Calculated properties

Compound  Symmetry  Case  expt.  Method  Remark  Maximum local spin moment [Bohr magnetons]
HfV3O6  R-3  on the lattice of HfNb3O6  -  r²SCAN  -  1.876
monoclinic RuLa2NaO6  P2_1/c  -  ordered moment = 1.87 μB (for Ru, at 4 K, by neutron diffraction, on a powder)  BLYP  not the ground state  1.914
cubic NiLiRb2F6  Fm-3m  ferromagnetic configuration  -  HSE  -  1.025
KNp2Te6  Immm  +1% biaxial strain in the (001) plane  -  GGA-PBEsol  doubtful: the k-mesh, or the interpolation on it, may be too coarse  3.420
AgBa2Si  -  (11-20) slab, ca. 9 Å thick, in the ordered crystal's own setting, outermost Ag sites occupied by Cu  -  HSE03  -  0.036
rhombohedral MnSe (manganese monoselenide)  R-3m  -  -  r²SCAN  -  4.458
monoclinic Sn2VTiS8  P2/m  -1% (001) biaxial strain  -  HSE06+D3(BJ)  -  1.054
PbBaI  -  neutral I vacancy defect in a sheet, 24-atom simulation cell  -  HSEsol  -  0.068